Calculated properties

YMg2Au8 (#12) by r²SCAN → ε2 at 3 eV excluding the intraband (Drude) term 8.0, ε2 at 5 eV excluding the intraband (Drude) term 5.6
Ti6GaSb (Pm-3) by HISS → mean density of states in a window of roughly ±0.2 eV centred on EF 1.157 states/eV per atom
ordered Mg0.5Cd0.5S (#115), (112) surface plane by r2SCAN+rVV10 → surface ionization potential 6.52 eV
Er2Sn2O7 (#227) by r²SCAN (remark: without LO-TO splitting) → highest-frequency Γ mode without LO–TO splitting 758 cm^-1 [experiment: highest zone-centre phonon 751 cm⁻¹ (Raman)]
Pb2CdUS6 (#146) by r2SCAN+rVV10 → distance to the convex hull 87 meV/atom, cohesion energy 4.10 eV/atom, crystallographic density Dx 6.27 g/cm^3, ΔHf (incl. SOC) -0.861 eV/atom
BiNbReO6 (#4) by HSE → calculated bandgap energy 2.01 eV
ordered TaW1.5Mo0.5 (#65) by r²SCAN → reflectivity at 450 nm 53 %, reflectivity at 550 nm 53 %, reflectivity at 633 nm 59 %, reflectivity at 650 nm 61 %
Sr2AuO2F (R-3m) by TASK (remark: doubtful) → electron band mass 0.76 m_e